First-principles data

DFT (r2SCAN) run on LiLuS2 (C2) finished: compression modulus = 60 GPa
DFT (r2SCAN) run on YCuGe (P6_3/mmc, #194) finished: compression modulus = 96 GPa
DFT (PBEsol) run on rocksalt yttrium monosulfide, at 1 GPa finished: compression modulus = 108 GPa; vs observed: YS (Fm-3m) at ambient pressure: bulk modulus 93 GPa
DFT (PBEsol) run on YSc3Cu4 (Im-3m) finished: compression modulus = 92 GPa
r2SCAN+rVV10 run on K3Zn(NO3)Cl4 (Pnma, #62) finished: compression modulus = 20 GPa
DFT (r2SCAN) run on LuMnC2 (Pnma, #62) finished: compression modulus = 165 GPa
DFT (r2SCAN) run on CaCO3-IIIb (P-1) finished: compression modulus = 67 GPa; vs observed: CaCO3 (R-3c): bulk modulus 67 GPa (powder, synchrotron X-ray diffraction to 1.75 GPa)
DFT (PBEsol) run on B2AsSb (P-4m2, #115), +1% biaxial strain in the (100) plane finished: compression modulus = 112 GPa
DFT (r2SCAN) run on Tc3Ru (P6_3/mmc, #194) finished: compression modulus = 325 GPa
DFT (PBEsol) run on Al4Sb3P (P-43m, #215) finished: compression modulus = 60 GPa
DFT (PBEsol) run on GaB2N2P (I-4m2, #119), +3.6% biaxial strain in the (001) plane finished: compression modulus = 177 GPa
r2SCAN+U run on Ba2LuUO6 (Fm-3m, #225) finished: compression modulus = 135 GPa
DFT (r2SCAN) run on ZnIr2S4 (Fd-3m, #227) finished: compression modulus = 122 GPa
PET-OMat-S (machine-learned potential) run on NbMoGe4 (P4/mmm, #123) finished: compression modulus = 139 GPa
r2SCAN+U run on MoO(PO4) (P4/n) finished: compression modulus = 54 GPa
DFT (PBEsol) run on LaFe2P2 (I4/mmm) finished: compression modulus = 135 GPa
DFT (PBEsol) run on cubic boron arsenide, +2% biaxial strain in the (001) plane finished: compression modulus = 125 GPa; vs observed: unstrained BAs (cubic, F-43m): bulk modulus 148 GPa
DFT (PBEsol) run on rhombohedral aluminum carbide, at 5 GPa finished: compression modulus = 185 GPa; vs observed: Al4C3 (R-3m) at ambient pressure: bulk modulus 233 GPa
DFT (PBEsol) run on collapsed tetragonal CaFe2As2 (I4/mmm) finished: compression modulus = 104 GPa
DFT-LDA run on copper (Fm-3m, #225) finished: compression modulus = 201 GPa; vs observed: bulk modulus 140 GPa (fcc)
DFT (PBE) run on Al4SbP3 (P-43m, #215) finished: compression modulus = 72 GPa
DFT (r2SCAN) run on sodium metasilicate (Cmc2_1, #36) finished: compression modulus = 69 GPa
DFT (PBEsol) run on OsAl2 (I4/mmm, #139), -0.5% biaxial strain in the (110) plane finished: compression modulus = 207 GPa
DFT-LDA run on B2 YAg finished: compression modulus = 82 GPa; vs observed: bulk modulus 70.1 GPa (single crystal, from measured single-crystal elastic constants)
DFT (PBE) run on BaNdTi2O6 (P4/mmm, #123) finished: compression modulus = 172 GPa
DFT (PBEsol) run on Zn3HgS4 (P-43m, #215) finished: compression modulus = 74 GPa
DFT (r2SCAN) run on LiEuSb (P6_3/mmc, #194) finished: compression modulus = 35 GPa
DFT-LDA run on KNaTe (P4/nmm, #129) finished: compression modulus = 21 GPa
AM05 run on ScRu (Pm-3m, #221), on the lattice of TiRu finished: compression modulus = 251 GPa
DFT (PBEsol) run on Hf2NbCN2 (P3m1, #156) finished: compression modulus = 282 GPa
DFT (r2SCAN) run on Li2CoNi3Ge2 (P-4m2, #115) finished: compression modulus = 144 GPa
MACE-MPA-0 (machine-learned potential) run on Ir2N (Fm-3m, #225) (remark: doubtful: the cell is unstable against strain in DFT) finished: compression modulus = 345 GPa